Potassium (K)
Electron affinity: 0.50 eV

Boron (B)
Electron affinity: 0.28 eV

Ytterbium (Yb)
Electron affinity: no stable anion

Titanium (Ti)
Electron affinity: 0.076 eV